Simulation summary

RbSn3As3 in Cmc21, #36 / r²SCAN / formation energy -0.32 eV per atom
GaSb, doped with 10^19.51 cm⁻³ Zn, grown at 400 °C with anion share 0.65 and 10^−1 bar of hydrogen, annealed at 400 °C / HSE (33% exact exchange) with PBEsol spin-orbit shift / acceptor level 0.0106 eV
h-barium titanate / an independent-particle absorption spectrum (r²SCAN, shifted to HSE06's gap) / birefringence at 589 nm 0.031 / refractive index at 589 nm 2.31 / calculated height of the onset of absorption above the band gap 0.34 eV; vs lab value: refractive index = 2.2 (hexagonal, mean index); BaTiO3 (P4mm): size of the birefringence = 0.07 (single crystal)
KNaPdS2 in Pmmn, #59 / r²SCAN+rVV10 / formation energy -1.02 eV per atom
AlSiO2(PO4) in P1 / r²SCAN / magnetic moment 0.00 μB per atom
Sr2FeAuO6 in C2/m / r²SCAN+U / calculated least direct gap 1.16 eV
rhombohedral antimony, at 0.5 GPa / LDA (remark: doubtful) / density of states within about 0.2 eV of the Fermi level 0.096 states/eV per atom
HfONH in I4/m, #87 / r²SCAN+D4 / density 7.15 g/cm³ / energy above competing phases 56 meV/atom
Cu2O in Pn-3m, at 4 GPa / rigid-ion Morse (force field) / volume 12.6 Å³ per atom; vs lab value: Cu2O (Pn-3m) at ambient pressure: volume = 12.96 Å³/atom (diffraction)
CuAu-ordered In0.5Ga0.5P, +3% biaxial strain parallel to (001) / LDA (VWN) / calculated band gap 0.62 eV; vs lab value: In0.5Ga0.5P (phase not stated): band gap = 1.83 eV (p-type layer in tandem cell)
AuCu3-type YIn3 / r²SCAN / density 7.33 g/cm³ / cohesive energy 3.36 eV/atom / states at Fermi level 0.49 per eV per atom
Ga2AlN3 in Imm2, #44, uniaxially strained by +2% along [010] / PBEsol / static dielectric constant 9.9
D022 titanium trialuminide / PET-OMat-S (machine-learned potential) / volume 15.8 Å³ per atom
CaMgSiH in Pnma, #62 / r²SCAN / calculated band gap 0.00 eV
LiNbI2Cl6 in P2/m, #10 / HSE06 / calculated least direct gap 1.64 eV
Cs2PdAs2 in Cmcm / HSE06 / calculated least direct gap 1.78 eV
Cd2Cl3 in C2/m, #12 / r²SCAN+rVV10 / density 3.97 g/cm³ / energy above competing phases 53 meV/atom / cohesive energy 2.55 eV/atom
B1 tantalum carbide, -1.6% biaxial strain parallel to (001) / r²SCAN / lowest optical phonon at the zone centre (negative if imaginary) 511.0 cm⁻¹
YbYSn4 in Amm2, #38 / r²SCAN / magnetic moment 0.00 μB per atom
PbSb2O6-type calcium metaantimonate in P-31m, #162 / r²SCAN / density 5.23 g/cm³ / energy above competing phases -79 meV/atom / cohesive energy 4.73 eV/atom
TcSBr in F-43m, no spin / r²SCAN+rVV10 / formation energy -0.57 eV per atom
NaCuZrS3 in Cmcm / r²SCAN / magnetic moment 0.00 μB per atom
dicalcium ferrite in Pbam, #55 / r²SCAN+U / formation energy -2.41 eV per atom; vs lab value: Ca2Fe2O5 (Pnma): formation enthalpy = -2140 kJ/mol (298 K, thermochemical tables)
graphite (carbon) in P63/mmc, #194, nanosheet, 4-layer / LDA / cleavage energy 0.15 J/m²
Sc4Se4S in P-1, #2 / r²SCAN / magnetic moment 0.00 μB per atom
LuYTe3 in R-3, #148 / HSE06 / calculated least direct gap 1.99 eV
Cu2AgAu7AlO2 in R3m, #160 / r²SCAN+rVV10 / density 14.68 g/cm³ / energy above competing phases 42 meV/atom / cohesive energy 4.36 eV/atom / states at Fermi level 0.20 per eV per atom
Ga4As3P in Cm / HSE06@PBE / calculated smallest direct gap 1.505 eV; vs lab value: Ga4As3P (alloy, F-43m): band gap = 1.72 eV (film, photoluminescence)
ordered Hg0.5Cd0.5S in R3m, #160 / PBEsol / elastic constant C44 14.32 GPa / Poisson's ratio (Hill average) 0.375 / longitudinal speed of sound in a polycrystal 3.656 km/s / transverse speed of sound in a polycrystal 1.636 km/s / elastic Debye temperature 187.5 K
LuAgTe2 in P-421m, #113 / r²SCAN+rVV10 / density 7.91 g/cm³ / energy above competing phases 4 meV/atom / cohesive energy 4.16 eV/atom; vs lab value: LuAgTe2 (trigonal, CuScS2 type, P3m1): density = 8.06 g/cm³ (X-ray)
FLiBe in Cmcm, #63 / r²SCAN+rVV10 / density 2.63 g/cm³ / energy above competing phases 17 meV/atom / cohesive energy 4.87 eV/atom
Li2SrCd3 in P6/mmm, #191 / r²SCAN / highest vibration at Γ, without the longitudinal shift 362 cm⁻¹ / lowest optical vibration 50 cm⁻¹ / frequency of Sr in step with its own copies 84 cm⁻¹